Simulation summary

## HfZrCoRh in F-43m
r2SCAN results
formation energy: -0.6 eV per atom

## KLi8CuCo5Si5O20 in Pc, no. 7
r2SCAN+U results
formation energy: -2.3 eV per atom

## ZnCr2O4 in Fd-3m, no. 227
HSE06+D3 results
formation energy: -2.2 eV per atom
experiment: formation enthalpy = -1539 kJ/mol (third-law analysis of published high-temperature equilibria)

## LaCu4AsP2 in P4/nmm, no. 129
r2SCAN results
formation energy: -0.5 eV per atom

## NaNpWO4(SO4) in C2, no. 5
r2SCAN results
formation energy: -2.4 eV per atom

## NbOIBr2 in C2, no. 5
rVV10 results
formation energy: -1.6 eV per atom

## Ba2UO2(PO4)2 in C2/m, no. 12
r2SCAN results
formation energy: -3.1 eV per atom

## KGe2Se4 in Cm, no. 8
r2SCAN+rVV10 results
formation energy: -0.6 eV per atom

## ScIn2AlO6 in R3, no. 146
r2SCAN results
formation energy: -2.7 eV per atom

## RuIr2Ge in Fm-3m, no. 225
LDA results
formation energy: 0.4 eV per atom

## YGaSi in P-6m2, no. 187
r2SCAN results
formation energy: -0.7 eV per atom

## KSi2P3 in C2/c, no. 15
optB88-vdW results
formation energy: -0.4 eV per atom

## La2Sc4Ge3O2 in I4/mmm, no. 139
optPBE-vdW results
remark: doubtful: it includes the strain energy of another functional's geometry
formation energy: -1.7 eV per atom

## Cd3Mg3S2Se4 in P3m1, no. 156
HSE06 results
formation energy: -1.1 eV per atom

## Ag3SbO4 in P4_122, no. 91
r2SCAN+rVV10 results
formation energy: -0.8 eV per atom

## Ag2Al in C2/c, no. 15
PET-OMAD-S (machine-learned potential) results
formation energy: -0.1 eV per atom

## Ti6CoZn in I4/mmm, no. 139
r2SCAN results
formation energy: -0.1 eV per atom

## Cd2SnSiP4 in I-4, no. 82
PBEsol+D3 results
remark: doubtful: it includes the strain energy of another functional's geometry
formation energy: -0.1 eV per atom

## Ba2PtTiO6 in Fm-3m, no. 225
r2SCAN results
formation energy: -2.6 eV per atom

## YNiGa5 in P4/mmm, no. 123
r2SCAN results
formation energy: -0.5 eV per atom

## BaAuAs2 in Cmcm
LDA results
remark: doubtful: it includes the strain energy of another functional's geometry
formation energy: -0.7 eV per atom

## FeIrNiGa in F-43m, no. 216
TM results
formation energy: -0.3 eV per atom

## tetragonal Fe2B in I4/mcm, no. 140
rVV10 results
formation energy: -0.3 eV per atom
experiment: formation enthalpy = -71 kJ/mol

## Pb2Ge7Si in Imm2, no. 44
PBEsol results
formation energy: 0.2 eV per atom